Simulation summary

## Mg4VO5 (space group I4/m, tetragonal)
r2SCAN+U results
remark: without LO-TO splitting
highest zone-center phonon: 560 cm-1

## BiNbO4 (space group C2/c, monoclinic), -2% isotropic strain within the (001) plane
LC-ωPBE results
remark: without LO-TO splitting
highest zone-center phonon: 799 cm-1
experimental value: unstrained BiNbO4 (Pnna): highest zone-centre phonon = 894 cm⁻¹ (powder, Raman scattering at room temperature)

## Cs2Pb2O3 (space group R-3m, rhombohedral)
LDA results
remark: without LO-TO splitting
highest zone-center phonon: 639 cm-1

## Ga4N3Sb (space group Pm, monoclinic)
HSE06 results
remark: without LO-TO splitting
highest zone-center phonon: 749 cm-1

## La3CoWO6S3 (space group P63/m, hexagonal)
r²SCAN results
remark: without LO-TO splitting
highest zone-center phonon: 770 cm-1

## Pb3Ge2Si (space group P3m1, trigonal)
LDA results
remark: without LO-TO splitting
highest zone-center phonon: 309 cm-1

## ordered Mg0.2Cd0.8O (space group I4/m, tetragonal)
HSE06 results
remark: without LO-TO splitting
highest zone-center phonon: 447 cm-1

## LaRhAs (space group I41md, tetragonal), -2.25% isotropic strain within the (001) plane
PBEsol results
remark: without LO-TO splitting
highest zone-center phonon: 252 cm-1

## beta-USi2 (space group P6/mmm), +3% biaxial strain in the (10-10) plane
PBEsol results
remark: without LO-TO splitting
highest zone-center phonon: 479 cm-1

## Cu4Cl2IBr (space group I-4, tetragonal)
GFN1-xTB (tight binding) results
remark: without LO-TO splitting
highest zone-center phonon: 238 cm-1

## NaCa2InCl6 (space group R3)
PBEsol results
remark: without LO-TO splitting
highest zone-center phonon: 250 cm-1

## Ag2BeSnTe4 (space group I-42m)
r2SCAN+rVV10 results
remark: without LO-TO splitting
highest zone-center phonon: 453 cm-1

## zinc blende BeSe (space group F-43m, cubic)
r²SCAN results
remark: without LO-TO splitting
highest zone-center phonon: 496 cm-1
experimental value: BeSe (F-43m): highest zone-centre phonon = 501 cm⁻¹ (film, Raman scattering)

## CuInSn (space group P42/mmc, tetragonal)
MACE-MPA-0 (machine-learned potential) results
remark: without LO-TO splitting
highest zone-center phonon: 132 cm-1

## SrGa2Se2Te2 (space group Cccm, orthorhombic), lattice fixed to that of BaGa2Se2Te2
PBEsol results
remark: without LO-TO splitting
highest zone-center phonon: 254 cm-1

## PbAg2Se2 (space group P-3m1, trigonal)
r²SCAN results
remark: without LO-TO splitting
highest zone-center phonon: 162 cm-1